formula	space group	method	remark	calculated energy band gap [eV]	measured
monoclinic La10 N2 O4 S1 Se7	Cm	hybrid DFT (HSE06)	-	2.28	-
monoclinic Al4 O9 Rh2	C2/m	hybrid DFT (HSE06)	-	3.82	-
tetragonal La1 N1 Rh1	P4₂/mmc	hybrid DFT (HSE06)	-	0.00	-
CoS2	Pa-3	r2SCANh	-	0.00	band gap 0 eV (a metal, no gap)
C3HAg2N3O3	C2/c	hybrid DFT (HSE06)	-	3.67	-
rhombohedral Al1 O3 V1	R3̄	MS-B86bl	doubtful: the gap is so narrow that the bands may be crossed or inverted	0.11	-
orthorhombic Al1 Cd1 Sb1 Se1	I2₁2₁2₁	hybrid DFT (HSE06)	-	1.35	-
triclinic Cl2 Pd1 Te1	P1̄	hybrid DFT (HSE06)	-	1.74	-